First-principles data

Q: What does DFT-r2SCAN give for Cr1 Mn1 Rh1 Zn1 [F$\bar{4}$3m]?
A: The C$_{abs}$/V of a small sphere in water (400–700 nm) is 15 μm²/μm³ and the C$_{abs}$/V of a small sphere in water (700–1350 nm) is 5.6 μm²/μm³.

Q: What does DFT-r2SCAN give for Ge1 Sr2 [Fm$\bar{3}$m]?
A: The mean longitudinal optical phonon energy is 20 meV.

Task: estimate the r2SCAN+rVV10 result for Au1 Br2 Cs1 I2 [P2$_{1}$/c].
Answer: b-axis hole mass m$_{h}$,b 0.56 m_0, hole effective mass m$_{h}$* at 11° from [001] 2.0 m_0 and effective mass of holes at 11° to the bc-plane normal 13 m_0

Q: What does DFT-PBEsol give for Zr2MnVPt4 [Cmmm] (remark: doubtful)?
A: The D(E) averaged from about 0.2 eV below to about 0.2 eV above E$_{F}$ is 0.861 states/eV per atom, the spin polarisation in the vicinity of the Fermi level is -20.66 %, the G$_{VRH}$ is 84.28 GPa, the Young's modulus E in the Hill approximation is 220.2 GPa, the maximum spin magnetic moment on a single atom is 3.326 μ_B and the Poisson's ratio from the Hill-averaged bulk and shear moduli is 0.306.

Q: What does r2SCAN+rVV10 give for ordered Hg$_{0.75}$Cd$_{0.25}$Te [Pmn2$_{1}$] (T = 300 K)?
A: The grain-interior phonon thermal conductivity parallel to a at 100 nm grain size is 0.37 W/mK, the b-axis κ$_{ph}$ within one 100 nm crystallite is 0.31 W/mK and the phonon thermal conductivity in the c direction inside one 100 nm grain is 0.38 W/mK.

Task: estimate the r2SCAN+U result for Co1 O4 P1 [Cmcm].
Answer: distance between the nearest phosphorus and oxygen atoms 1.53 Å and distance between the nearest cobalt and oxygen atoms 1.86 Å

Q: What does r2SCAN+rVV10 give for Cl4 F2 Rb2 Tc1 [C2/m]?
A: The cell volume per atom is 23 Å3/atom.

Q: What does DFT-HSE06 give for C$_{12}$H$_{12}$BN$_{8}$Tl [P$\bar{1}$]?
A: The theoretical direct band gap is 5.26 eV, the theoretical band gap with SOC is 5.04 eV and the theoretical lowest direct energy gap with spin–orbit effects is 5.10 eV.

Task: estimate the PET-MAD-S 1.6 (machine-learned potential) result for Ir1 Sn1 [Cmcm].
Answer: cell volume per atom 19 Å3/atom
Experimentally, Ir1 Sn1 (P63/mmc) has a volume of 19.05 Å³/atom (diffraction).

Task: estimate the r2SCAN+U result for O4 V1 Zn2 [Imma] (T = 300 K).
Answer: phonon frequency below which 50% of the heat is carried for a grain size of 100 nm 79 cm^-1 and phonon frequency below which 90% of the heat is carried for a grain size of 100 nm 274 cm^-1

Q: What does DFT-r2SCAN give for Ga4 Ni3 Rh1 [R3] (remark: metallic, and in good metals electrons carry most of the heat)?
A: The Pugh's ductility index (B/G) is 3.08, the speed of longitudinal sound waves is 5.17 km/s, the v$_{t}$ is 2.46 km/s, the mean acoustic wave velocity is 2.77 km/s, the Debye temperature T$_{D}$ is 353 K and the minimum lattice thermal conductivity κ$_{min}$ is 1.0 W/mK.

Task: estimate the DFT-HSE06 result for Br6 In1 Rb1 [P1].
Answer: theoretical VBM–CBM gap 3.6 eV

Q: What does vdW-DF-cx give for Au4 Y1 [I4/mmm]?
A: The E$_{form}$ is -0.5 eV per atom.

Task: estimate the DFT-r2SCAN result for V2B3 [Cmcm].
Answer: Drude plasma frequency in the a direction 4.6 eV, plasma energy ħω_p in the b direction 4.0 eV and ω$_{p}$ (E ∥ c) 5.1 eV

Q: What does TASK give for a two-dimensional (2D) nanosheet of I2 O1 Th1 [R3m] (1-layer)?
A: The theoretical minimum vertical band gap is 2.627 eV.

Task: estimate the r2SCAN+rVV10 result for C12H7Br3O [P-1].
Answer: number of 4p electrons per bromine atom in filled states 5.0 and mean energy of the filled bromine 4p states measured from the valence band edge -2.41 eV